Computed values

[DFT (LDA)] HfV5Cr2 (space group I4/mmm): volume per atom = 13 Å³/atom
[DFT-r2SCAN] ScIn (space group P4/mmm): volume per atom = 22 Å³/atom
[DFT-PBEsol] Be2SeTe (space group I-42d), +1.5% (100) biaxial strain: volume per atom = 20 Å³/atom
[DFT-r2SCAN] Zr2PtN (space group Cmcm): volume per atom = 15 Å³/atom
[rev-vdW-DF2] Ag2N2C2SO (space group Pm): volume per atom = 17 Å³/atom
[DFT-PBEsol] Cs2NiBrCl5 (space group I4mm), +1.2% (001) biaxial strain: volume per atom = 29 Å³/atom
[DFT-r2SCAN] ZrAuIn (space group F-43m): volume per atom = 23 Å³/atom
[r2SCAN+rVV10] UIClF (space group R3m): volume per atom = 27 Å³/atom
[vdW-DF3-opt2] Tl2PdSe2 (space group Cmc21): volume per atom = 27 Å³/atom
[DFT-r2SCAN] Sc2In2Se (space group R-3m): volume per atom = 24 Å³/atom
[DFT (LDA)] β-sodium disulfide (space group P63/mmc), +3% (0001) biaxial strain: volume per atom = 21 Å³/atom [measured: unstrained NaS (R-3m): volume = 26.23 Å³/atom (diffraction)]
[HISS] Co3PdC (space group Pm-3m): volume per atom = 12 Å³/atom
[r2SCAN+D4] NaCaAt3 (space group P63/mmc), at a pressure of 3 GPa: volume per atom = 40 Å³/atom
[DFT-r2SCAN] Nb2Fe (space group P42/mnm): volume per atom = 16 Å³/atom
[DFT-r2SCAN] Cr3S4 (space group Cmcm): volume per atom = 17 Å³/atom [measured: Cr3S4 (C2/m): volume = 15.71 Å³/atom (diffraction)]
[DFT-r2SCAN] HfNbMo6 (space group Amm2): volume per atom = 16 Å³/atom